Calculated properties

| formula | symmetry | system | functional | remark | result | experiment |
|---|---|---|---|---|---|---|
| CuNbOF4 | C2 | - | r2SCAN | - | formation energy -2.64 eV atom⁻¹ | - |
| Na2W2Re2O13 | I4/mmm | - | r2SCAN | - | magnetic moment per atom 0.00 μB per atom | - |
| rutile ZnF2 | P42/mnm | at 6 GPa | MS2 | - | mean atomic volume 11.1 Å³/atom | ZnF2 (P42/mnm) at ambient pressure: volume 11.56 Å³/atom (diffraction) |
| CaYGeH | P-6m2 | - | PBEsol | - | average DOS within approximately ±0.2 eV of the Fermi level 0.124 states/eV per atom | - |
| BaCo4S4 | Cmmm | - | r2SCAN | the magnetic order is undecided | largest atomic magnetic moment 2.19 μB; magnetization 0.00 T; magnitude of the spin polarisation P at the Fermi energy 0.0 %; E(lowest non-FM order) − E(FM) -3 meV per magnetic atom | - |
| strontium orthostannate (Sr2SnO4) | Cmce | - | r2SCAN | - | density ρ 5.71 g/cm^3; E_hull (compound itself excluded from the hull) -10 meV/atom; E_coh per atom 5.24 eV atom⁻¹ | - |
| Ag3NbTe4 | P-43m | - | r2SCAN | - | high-frequency dielectric constant 7.20 | - |
| Lu2CdS4 | Fd-3m | - | r2SCAN | - | mean atomic volume 24.2 Å³/atom | volume 23.41 Å³/atom (diffraction) |
| AuPd2CuSn2 | P-3m1 | - | PET-MAD-S 1.6 (machine-learned potential) | - | lowest optical-branch frequency at the BZ center (negative for an imaginary mode) 28.60 1/cm | - |
| beta-MgPd3 | - | constrained to the TiPd3 lattice | PBEsol | - | average DOS within approximately ±0.2 eV of the Fermi level 0.936 states/eV per atom; average electron speed at the Fermi level 3.400 10⁵ m/s; Drude plasma energy ħω_p averaged over directions 6.124 eV; ⟨ρλ⟩ (orientational average) 7.286 10⁻¹⁶ Ω m² | - |
| ordered AcBr2.5Cl0.5 | Amm2 | - | r²SCAN+rVV10 | - | calculated E_gap 3.91 eV | - |
| AgTeSe | P-3m1 | - | r²SCAN+rVV10 | - | spectrally averaged (700–1350 nm) volume-normalised absorption of a small nanosphere in water 2.1 μm² per μm³; spectrally averaged (400–700 nm) volume-normalised absorption of a small nanosphere in water 8.7 μm² per μm³ | - |
| sphalerite zinc telluride | - | - | PBE | - | mean atomic volume 29.7 Å³/atom | volume 28.08 Å³/atom (diffraction) |
| InGaAlP3 | P3m1 | - | GFN1-xTB (tight binding) | without LO-TO splitting | highest Γ-point phonon frequency 379 1/cm | - |
| L12 NbCo3 | Pm-3m | - | r2SCAN | - | largest atomic magnetic moment 0.85 μB; magnetization 0.44 T; magnitude of the spin polarisation P at the Fermi energy 91 %; E(lowest non-FM order) − E(FM) 24 meV per magnetic atom | NbCo3 (C15, Fd-3m): saturation moment per atom 0.128 μB |
| cubic gallium phosphide | - | under biaxial strain of -1% in the (001) plane | LDA | - | mh* (harmonic average over directions) 0.201 mₑ; elastic strain energy 1.839 meV/atom; average in-plane stress (tensile positive) -1.503 GPa | unstrained GaP (F-43m): hole mass 0.5 m_e (298 K) |
| Th2Al | I4/mcm | - | r²SCAN, from the Fermi surface | - | average plasma frequency 3.98 eV | - |
| CsSrPS4 | P21/m | - | PBE | - | magnetic moment per atom 0.00 μB per atom | - |
| Sc2NiPd | Fm-3m | - | r2SCAN | - | fraction of incident solar radiation absorbed by a flat surface 39 %; −ε′/ε″ (800 nm) 1.18; reflectivity R(λ = 800 nm) 69 %; T_vis (daylight, 10 nm thick film) 49 % | - |
| Mn4Ga5Sn | P4/m | - | PBE | - | largest local magnetic moment (spin contribution) 2.980 μB | - |
| Li2(BF4)F | P4222 | - | PBE | - | formation energy -2.95 eV atom⁻¹ | - |
| HfOs2 | Fd-3m | - | PBE | - | formation energy -0.32 eV atom⁻¹ | - |
| LuPt2B | P6222 | - | r2SCAN | - | mean atomic volume 15.8 Å³/atom | - |
| CoVOF6 | P1 | - | r²SCAN+rVV10 | - | density ρ 3.44 g/cm^3; E_coh per atom 4.56 eV atom⁻¹ | - |